With HSE06, we obtain for Pd2GaSb in P21/c a calculated band gap with spin-orbit coupling of 0.00 eV.
Calculations on Ta2SiC in Imm2 (on the lattice of W2SiC) with r2SCAN yield a lowest optical phonon at the zone centre (negative if imaginary) of 120.1 cm⁻¹.
Calculations on Ta3SCl7 in Cm with r²SCAN+rVV10 shifted to the HSE06 gap yield a calculated onset above band gap of 0.02 eV, an onset of direct absorption at 10 per μm of 1.82 eV, a direct absorption at 589 nm of 12 per μm and an efficiency of an ideal solar cell 0.5 μm thick by direct absorption of 22.3 %.
With r2SCAN, we obtain for Y3CuGa3Sn2 in P-62m a states at the Fermi level per eV per atom of its element (Y 4d) of 0.56, a states at the Fermi level per eV per atom of its element (Cu 3d) of 0.12, a states at the Fermi level per eV per atom of its element (Ga 4s) of 0.050, a states at the Fermi level per eV per atom of its element (Ga 4p) of 0.17, a states at the Fermi level per eV per atom of its element (Sn 5s) of 0.012 and a states at the Fermi level per eV per atom of its element (Sn 5p) of 0.23.
Calculations on Ac2Sn2O7 in Fd-3m with r2SCAN yield a shear modulus of 76.7 GPa, a Young's modulus of 199 GPa, a Poisson ratio of 0.30, a density of 8.18 g/cm³, a hydrostatic bulk modulus of 163 GPa and a universal anisotropy index of 0.09.
Calculations on the (001) surface of MnAlCrO4 in Imma (ending in half a plane of Mn over 2 O and 2 Al, from the bulk band edges) with HSE06 yield a surface ionization energy of 5.89 eV.
With PBEsol, we obtain for Pt substituting for In in delafossite CuInO2 in R-3m (1 in 7) a substitution energy of 3.57 eV.
With HSE06, we obtain for V_Bi in Bi3SbSe6 in P21/m (2e (0.42, 0.25, 0.85)) a transition level above valence band (+3/+1) of 0.29 eV, a transition level below conduction band (+3/+1) of 0.87 eV, a transition level above valence band (+1/-3) of 0.63 eV and a transition level below conduction band (+1/-3) of 0.53 eV.
With r²SCAN+rVV10, we obtain for C28H37N3O9 in P1 a distance to the next valence band of 0.81 eV.
With r²SCAN+rVV10, we obtain for Nb2O5(100) with a MoC(11-20) overlayer (remark: this method failed a lab check: work of separation) a work of separation of 2.11 J/m².
With r2SCAN, we obtain for Zn3InGaN4 in P1 a volume of 13.1 Å³ per atom.
With r²SCAN+rVV10, we obtain for SrBiBS4 in C2/m an electrons per atom (filled shells, Bi 6s) of 1.9, a band centre from the valence band top (filled shells, Bi 6s) of -9.96 eV, an electrons per atom (filled shells, Bi 6p) of 2.2, an electrons per atom (filled shells, B 2p) of 2.3, an electrons per atom (filled shells, S 3p) of 4.7 and a band centre from the valence band top (filled shells, S 3p) of -2.28 eV.
Calculations on Fe2P in P-62m with r2SCAN yield a states at the Fermi level of 0.45 per eV per atom.
With PBEsol, we obtain for the (010) surface of TiTaVCo3Sn2Bi in Cm (non-spin-polarized) a surface energy of 2.10 J/m².
Calculations on V2SSeTe2 in R3m (on the lattice of Zr2SSeTe2) with r²SCAN+rVV10 yield a density of states within about 0.2 eV of the Fermi level of 0.658 states/eV per atom, a spin polarisation near the Fermi level of 55.16 % and a largest spin moment on one atom of 1.687 μB.
With r²SCAN shifted to the HSE06 gap, we obtain for Ra3HgGe2O8 in P-3m1 a refractive index at long wavelengths of 1.94, an electronic permittivity of 3.76, a refractive index at 589 nm of 1.99, a birefringence at long wavelengths of 0.071, a birefringence at 589 nm of 0.078 and a Abbe number of 25.
With r2SCAN, we obtain for HfTi2PtN in P4/mmm a mean interband ε2 from 800 to 2500 nm of 28.
With r2SCAN, we obtain for NbPd9In2 in P4/mmm an interband ε2 (0.5 eV) of 32, an interband ε2 (0.75 eV) of 38, an interband ε2 (1 eV) of 40, an interband ε2 (1.25 eV) of 49, an interband ε2 (1.5 eV) of 46 and an interband ε2 (2 eV) of 38.
Experiment gives YSeF (Pnma) a volume of 21.28 Å³/atom (diffraction). With HSE06, we obtain for YSeF in Cmcm a volume of 22.1 Å³ per atom.
Calculations on GaAs3O9 in Cc with r2SCAN yield a calculated band gap of 3.38 eV.
Calculations on a Ta3Sn/CdZnTe2(001) stack with r2SCAN yield an interface energy of 1.08 J/m².
Calculations on electrons in Mg3V2O8 in R-3m with r²SCAN with spin–orbit coupling (remark: The electrons are so heavy that they may hop rather than move in bands, which the calculation assumes) yield a Seebeck coefficient at 600 K (doping 1e+18 per cm³) of -877 μV/K, a Seebeck coefficient at 600 K (doping 1e+19 per cm³) of -678 μV/K, a Seebeck coefficient at 600 K (doping 1e+20 per cm³) of -480 μV/K and a Seebeck coefficient at 600 K (doping 1e+21 per cm³) of -281 μV/K.
In the lab, Si0.75Ge0.25 (alloy, amorphous) shows a thermal conductivity of 0.76 W/(m K) (298 K, cross-plane, sputtered film). Calculations on GeSi3 in P-4m2 with Boltzmann equation in r²SCAN yield a share of the lattice thermal conductivity that is tunnelling between modes at 300 K by the Boltzmann equation in r2SCAN of 0.00 %, a ratio of the lattice thermal conductivity in r2SCAN at 300 K in the best direction to that in the worst of 1.32, a lattice thermal conductivity in r2SCAN at 300 K in the worst direction of 69.92 W/(m K), a mean width of the phonons, as a share of their frequency, in r2SCAN at 300 K of 0.3 % and a mean lattice thermal conductivity at 300 K by the Boltzmann equation in r2SCAN of 84.96 W/(m K).
Calculations on Nb6BiSb in Pm-3 with r2SCAN yield a volume of 18.8 Å³ per atom.
Calculations on Na5Nd4Ge4O16F in I-4 with r2SCAN yield an electrons per atom (filled shells, Nd 5d) of 1.2, a band centre from the valence band top (filled shells, Nd 5d) of -2.36 eV, an electrons per atom (filled shells, Ge 4s) of 0.6, a band centre from the valence band top (filled shells, Ge 4s) of -6.14 eV, an electrons per atom (filled shells, Ge 4p) of 1.0 and a band centre from the valence band top (filled shells, Ge 4p) of -3.27 eV.
Calculations on C13H15O4P in P21 with r²SCAN+rVV10 yield an elastic constant (C46) of 1.7 GPa.
With r2SCAN, we obtain for LiPa5S8 in C2 a net moment of 0.00 μB per atom.
Calculations on Ta3N in R-3c (gap: HSE06, wavelength: 248, period: 100, width: 30, height: 150) with an index that was given by hand (remark: with an index that was given by hand) yield a wire-grid extinction ratio at 248 nm of 45.1 dB, a wire-grid transmittance at 248 nm of 40 %, a film's refractive index n at 248 nm of 2.90 and a film's extinction coefficient k at 248 nm of 1.85.
Calculations on TaNb3S6 in P6322 with r2SCAN yield an electron mass (in the ab plane) of 0.95 m_e and an electron mass (along c) of 0.59 m_e.
Calculations on hexagonal ZnS(0001)A [4H polytype] with a Bi2Te3(0001) overlayer with r²SCAN+rVV10 yield a work of separation of 0.242 J/m², a shortest distance across of 2.51 Å and an interface dipole of -0.152 eV.
With r2SCAN, we obtain for NaAu4Ga2 in P21/c a reflectance (450 nm) of 64 %, a reflectance (550 nm) of 67 %, a reflectance (633 nm) of 68 % and a reflectance (650 nm) of 67 %.
Calculations on the (10-11) surface of V2Mo3 in R-3m (10.8 Å thick layer) with PBEsol yield a surface energy of 3.44 J/m².